- LaSc5Al4 [P4/mmm, no. 123]: GGA-PBEsol bulk modulus B 64 GPa
- La6InSb2Te3 [C2/m, no. 12]: r²SCAN+rVV10 bulk modulus B 55 GPa
- Y2Ni3CuGe4 [P-4m2, no. 115]: r²SCAN bulk modulus B 129 GPa
- Ti3Zn2Al4 [C2/m, no. 12]: r²SCAN bulk modulus B 119 GPa
- Ca3Rh8B6 [Fmmm, no. 69]: r²SCAN bulk modulus B 183 GPa
- IrPdZnAl [P4mm]: r²SCAN bulk modulus B 199 GPa
- Mo2AsP [Imm2, no. 44]: r²SCAN bulk modulus B 212 GPa
- AgHfSb [P4/nmm, no. 129]: GGA-PBEsol bulk modulus B 79 GPa
- Cs3RbPb4Br12 [Pm, no. 6]: MACE-MPA-0 (machine-learned potential) bulk modulus B 11 GPa
- Mg4SnS5 [Immm, no. 71]: GGA-PBEsol bulk modulus B 73 GPa
- V2GeC [P6_3/mmc, no. 194]: r²SCAN+D4 bulk modulus B 201 GPa [observed: bulk modulus 165 GPa (MAX phase)]
- CuHg2GaS4 [I-4, no. 82]: r²SCAN bulk modulus B 70 GPa
- Cd3ZnS3Te [P3m1]: GGA-PBEsol bulk modulus B 56 GPa
- WC-type niobium nitride: r²SCAN bulk modulus B 332 GPa [observed: NbN (hexagonal epsilon-NbN, P63/mmc): bulk modulus 373.3 GPa (ceramic, 300 K, ultrasonic interferometry)]
- Ir2NiGe [Fmmm, no. 69]: r²SCAN bulk modulus B 266 GPa
- In2PSb [Cm]: GGA-PBEsol bulk modulus B 53 GPa
- Y12Cu6In [Im-3]: r²SCAN bulk modulus B 59 GPa
- orthorhombic tin selenide [Pnma, no. 62]: optB88-vdW bulk modulus B 28 GPa [observed: bulk modulus 31.1 GPa (alpha-SnSe, GeS type, orthorhombic Pnma, synchrotron powder XRD in DAC)]
- Y4IrZn3 [P4/mmm, no. 123]: r²SCAN bulk modulus B 78 GPa
- InGa7N8 [Cm, no. 8]: r²SCAN bulk modulus B 187 GPa
- YIrP [I41md]: r²SCAN bulk modulus B 157 GPa
- TaNb38O40 [P1, no. 1]: r²SCAN bulk modulus B 258 GPa
- YCoZn4 [F-43m, no. 216]: MACE-MPA-0 (machine-learned potential) bulk modulus B 104 GPa
- Nb3Fe8Zn [R3m, no. 160]: r²SCAN bulk modulus B 157 GPa